Crystal	Space group	System	Functional	Result	measured
MgNiO(OH)F	No. 156	-	hybrid DFT (HSE06)	total magnetic moment per atom 0.00 μ_B/atom	-
fluorite-type SrCl2	Fm-3m	-1.5% uniaxial strain along [111]	DFT (PBEsol)	lowest optical phonon frequency at Γ (imaginary shown as negative) 139.8 1/cm; directionally averaged lattice thermal conductivity κL at room temperature 2.810 W/(m·K); phonon thermal conductivity perpendicular to the c-axis at room temperature 2.742 W/(m·K); c-axis phonon thermal conductivity κph at room temperature 2.946 W/(m·K); orientation-averaged phonon thermal conductivity at room temperature for isotopically pure material 2.831 W/(m·K)	unstrained SrCl2 (Fm-3m): thermal conductivity 2.2074 W/(m K) (ceramic, 299.01 K, hot pressed with 3 vol% TiO2, corrected for TiO2 and radiation, radial heat flow), thermal conductivity 2.11 W/(m K) (ceramic, 300 K, hot-pressed, impure, corrected for 3 vol% TiO2 opacifier)
lithium calcium germanide (LiCaGe₂)	No. 62	-	DFT (PBE)	crystal density 3.74 g/cc; formation energy with respect to competing phases -13 meV atom⁻¹; cohesion energy 3.26 eV/atom; D(EF) 0.34 per eV per atom	-
zincblende cadmium selenide	-	uniaxial strain ε = -0.8% along [001]	rSCAN	electron band mass 0.09 m0	CdSe (F-43m): electron mass 0.119 m_e (film, doped, 10.5 nm, 4.2 K, cyclotron resonance)
cesium copper zinc telluride (Cs₃Cu₂Zn₂Te₇)	No. 12	-	r2SCAN+rVV10	crystal density 5.58 g/cc; formation energy with respect to competing phases 21 meV atom⁻¹; cohesion energy 2.90 eV/atom; D(EF) 0.19 per eV per atom	-
vanadium dioxide	No. 29	-	r2SCAN+U	bulk modulus 234 GPa	VO2 (monoclinic M1, P21/c): bulk modulus 194 GPa (single crystal, 300 K, single-crystal XRD equation of state)
(ClO₂F)₂(Cl₂)(ClF₃)₂	No. 2	-	DFT (r2SCAN)	total magnetic moment per atom 0.00 μ_B/atom	-
manganese dioxide	No. 60	start: r²SCAN	spin-polarised G₀W₀@r2SCAN (with PBE+U's spin-orbit coupling added)	CBM exchange splitting Δex (G₀W₀/r²SCAN + SOC) 0.00 eV	-
intermetallic Zr₃Tc₂Hg	No. 123	-	DFT (r2SCAN)	formation energy per atom -0.40 eV/atom	-
Sn₂TeS₆	No. 12	spin-restricted	DFT (PBE)	mean atomic volume 28.2 A^3/atom	-
SnS with Na impurities at 10^19.95 cm⁻³, grown at 500 °C under conditions corresponding to 0.98 on a scale from anion-poor (0) to anion-rich (1)	-	-	VASP (PBEsol)	common logarithm of the number of holes per cubic centimeter 19.99; log10 of the compensating charge concentration in cm⁻³ 13.4; solute supersaturation Δμ -0.216 eV	-
LaVO4	P21/c	-	r2SCAN+rVV10	pressure coefficient of the mean refractive index 5.30 10⁻³ per GPa; maximum stress-optic coefficient 8.76 per TPa; maximum acousto-optic figure of merit M2 for longitudinal waves 5.43 10⁻¹⁵ s³/kg; max. Brillouin FOM (n⁷p²/ρv) 228 10⁻⁹ m² s/kg	-
osmium oxide (Os₂O₅)	No. 15	-	DFT (r2SCAN)	crystal density 10.05 g/cc; formation energy with respect to competing phases -37 meV atom⁻¹; cohesion energy 5.44 eV/atom	-
barium aluminum tantalate	No. 225	-	DFT (r2SCAN)	formation energy per atom -3.30 eV/atom	-
Al2SbP	R-3m	-	PET-OMAD-S (machine-learned potential)	mean atomic volume 19.1 A^3/atom	-
aluminum gallium phosphide (Al₃GaP₄)	No. 215	-	DFT (PBEsol)	calculated electronic band gap 1.49 eV	-